Calculated properties

Calculations on Na4MgBi2 (R3m) with PET-OMAD, quasi-harmonic to first order, at constant pressure (on a structure that the potential relaxed and DFT didn't) yield a constant-pressure heat capacity at 300 K from a machine-learning potential of 179.2 J/(mol K). Calculations on Fr2IBr5 (R-3m) (temperature: 300) with PET-MAD, anharmonic (SCPH), at 300 K, on a structure that the potential relaxed and DFT didn't yield a volume at 300 K from SCPH with a machine-learned potential of 40.04 Å³ per atom and a SCPH vibrational entropy S_vib at 300 K (MLIP) of 436.8 J/(mol K). With PET-OMat, quasi-harmonic to first order, at constant pressure (on a structure that the potential relaxed and DFT didn't), we obtain for Rb2NaGdCl6 (P21/c) a constant-pressure heat capacity at 300 K from a machine-learning potential of 256 J/(mol K). Measurements on Na (Im-3m) find a linear thermal expansion coefficient of 71 10⁻⁶/K. Measurements on Na (bcc, Im-3m) find a standard entropy of 51.3 J/(mol K) (298 K). Calculations on Na (P63/mmc) with DFT (PBEsol) yield a CTE perpendicular to c at 300 K of 47.56 ppm/K and a standard entropy at 298.15 K of 47.51 J/(mol K). In the lab, AlSb (F-43m) shows a linear thermal expansion coefficient of 3.7 10⁻⁶/K (zincblende, 300 K), a Grüneisen parameter of 0.6 (high-temperature value, thermal expansion), a heat capacity of 46.4 J/(mol K) (zincblende, 298.15 K) and a standard entropy of 65 J/(mol K) (zincblende, 298.15 K). With DFT (PBEsol), we obtain for AlSb (F-43m) a direction-averaged CLTE at 300 K of 3.815 ppm/K, an average Grüneisen parameter at 300 K of 0.478, a heat capacity at 300 K under constant pressure of 45.64 J/(mol K) and a standard entropy at 298.15 K of 66.68 J/(mol K). Calculations on pyrite-type OsTe2 (element: Te) with r2SCAN+rVV10, harmonic, at constant volume yield a lattice specific heat at 298 K in the harmonic approximation (r2SCAN) of 71.1 J/(mol K). In experiments on KBr (Fm-3m), the electronic permittivity is 2.33 (NaCl type), the linear thermal expansion coefficient is 38.5 10⁻⁶/K (rocksalt), the Grüneisen parameter is 1.45 (298 K, thermodynamic Grüneisen parameter), the heat capacity is 52.3 J/(mol K) (300 K), the standard entropy is 95.9 J/(mol K) (298.15 K, evaluated compilation) and the refractive index is 1.56 (at 587.6 nm, 295 K). Calculations on rock-salt KBr (Fm-3m) with DFT (PBEsol) yield an ε_∞ (isotropic average) of 2.615, a direction-averaged CLTE at 300 K of 39.76 ppm/K, an average Grüneisen parameter at 300 K of 1.600, a heat capacity at 300 K under constant pressure of 51.86 J/(mol K), a standard entropy at 298.15 K of 96.34 J/(mol K) and a n_avg (long-wavelength limit, mean over directions) of 1.617. Calculations on potassium cadmium phosphide (K4CdP2) (R-3m) (element: K) with r2SCAN+rVV10, harmonic yield a first phonon band gap edge ratio from r2SCAN (upper/lower, 1 when there is no gap) of 1.05, a DFT-r2SCAN zero point energy of 23.5 meV atom⁻¹, a vibrational entropy S_vib at 298 K (r2SCAN) of 292.6 J/(mol K), a potassium phonon band centre ω_av (r2SCAN) of 102 cm-1, a K-sublattice mean force constant at the r2SCAN level of 27 N/m and an RMS displacement of K along one axis at 0 K (r2SCAN) of 0.0704 Å. Calculations on KNa2B3O6 (P-1) (element: Na) with a learned potential, harmonic, at constant volume, on a structure that the potential relaxed and DFT didn't yield a lattice specific heat C_v at 298 K (harmonic phonons, ML potential) of 192 J/(mol K). With a learned potential, quasi-harmonic to first order, at constant pressure, on a structure that the potential relaxed and DFT didn't, we obtain for aluminum iridium tantalum oxide (AlIrTa2O8) (Imm2) a constant-pressure heat capacity at 300 K from a machine-learning potential of 215 J/(mol K). With PET-OMAD-S (machine-learned potential), we obtain for indium aluminum antimonide (InAlSb2) (P-4m2) a lowest optical-branch frequency at the BZ center (negative for an imaginary mode) of 51.79 cm-1, a direction-averaged CLTE at 300 K of -0.064 ppm/K, an average Grüneisen parameter at 300 K of -0.007, a heat capacity at 300 K under constant pressure of 94.12 J/(mol K) and a standard entropy at 298.15 K of 154.80 J/(mol K). With DFT (PBEsol), we obtain for sodium yttrium sulfide (NaYS2) (R-3m) a standard entropy at 298.15 K of 121.16 J/(mol K).